Y2ScN3 (Immm, orthorhombic) by r2SCAN => ΔH_f -1.98 eV atom⁻¹
Cu2GeSe3 (Cc) by PET-OMAD-S (machine-learned potential) => ΔH_f -0.23 eV atom⁻¹; vs experiment: formation enthalpy = -170 kJ/mol (at 298 K, by electromotive force measurements)
AlHfO2(BO3) (Cc, monoclinic) by r2SCAN => ΔH_f -3.24 eV atom⁻¹
VCo2Si (Fm-3m, cubic) by r2SCAN => ΔH_f -0.48 eV atom⁻¹
NaCaTmF6 (P3, trigonal) by r2SCAN => ΔH_f -4.13 eV atom⁻¹
Sr3MgGe2O8 (C2/c, monoclinic) by r2SCAN => ΔH_f -2.70 eV atom⁻¹
Gd3MoO7 (P212121, orthorhombic) by r2SCAN+U => ΔH_f -3.31 eV atom⁻¹
Ba3Pd2In (P21/c) by r2SCAN => ΔH_f -0.54 eV atom⁻¹